First-principles data

compound, space group, system, method, remark, result, observed
Al12Mg16F, Cm, -, DFT (r2SCAN), -, g(EF) 0.31 per eV per atom, -
ZrInCuS3, Cmcm, holes, HSE06+SOC, -, Seebeck coefficient at 300 K and a carrier concentration of 1e+18 cm⁻³ 489 μV/K; Seebeck coefficient at 300 K and a carrier concentration of 1e+19 cm⁻³ 293 μV/K; Seebeck coefficient at 300 K and a carrier concentration of 1e+20 cm⁻³ 119 μV/K; Seebeck coefficient at 300 K and a carrier concentration of 1e+21 cm⁻³ 21 μV/K, -
chalcopyrite MgSiN2, I-42d, under uniaxial strain of +4.5% in the [110] direction, DFT (PBEsol), without LO-TO splitting, maximum zone-center phonon frequency (no LO-TO splitting) 858 cm^-1, "unstrained MgSiN2 (wurtzite-derived orthorhombic, Pna21): highest zone-centre phonon 1026 cm⁻¹ (powder, Raman)"
Sr2Pa2O7, P21, -, DFT (r2SCAN), -, magnetic moment 0.00 μB per atom, -
BiPt4Sr, F-43m, -, DFT (r2SCAN), -, g(EF) 0.78 per eV per atom, -
Al2AgTi, P4mm, -, OFR2, -, atomic volume 16.0 Å³/atom, -
ScY3O6, Ia-3, Sc-on-Y antisite, r2SCAN with HSE06 band edges, -, zero-phonon line (ZPL) for electron capture at q = +1 4.61 eV; Franck–Condon shift for electron capture at charge +1 1.14 eV; average vibrational quantum for electron capture by a centre of charge +1 53 meV; lower bound on the HR factor for electron capture at charge +1 21.3; classical barrier for nonradiative electron capture in the +1 charge state 2.64 eV; photoluminescence peak energy for radiative recombination of a conduction-band electron with the defect in charge state +1 3.47 eV, -
C15H13N3, P2_1, -, r2SCAN+rVV10 shifted to the HSE06 gap, -, static index of refraction (electronic only) 1.80; optical permittivity ε_opt 3.25; refractive index at 589 nm 1.85; birefringence Δn at long wavelengths 0.151; birefringence at 589 nm 0.179; constringence 21, -
Sc6As5Se, R3m, (01-18) surface plane, DFT (r2SCAN), -, non-dissociative NH3 adsorption energy with the r2SCAN functional -1.24 eV, -
AuScSi, P6_3mc, -, DFT (r2SCAN), -, mean net atomic charge of Sc from Bader analysis 1.63 e; mean net atomic charge of Au from Bader analysis -1.47 e; mean net atomic charge of Si from Bader analysis -0.16 e, -
Nd2PdGa12, P4/nbm, -, DFT (r2SCAN), -, formation energy from the elements -0.47 eV/atom, -
Ca4AsPO, I4mm, P monovacancy, hybrid DFT (HSE06), further charges may be stable, (+3/+2) defect level above the top of the valence band 0.26 eV; (+3/+2) defect level below the bottom of the conduction band 1.77 eV; (+2/+1) defect level above the top of the valence band 1.00 eV; (+2/+1) defect level below the bottom of the conduction band 1.03 eV; (+1/0) defect level above the top of the valence band 2.03 eV; donor ionization energy (+1/0) 0.00 eV, -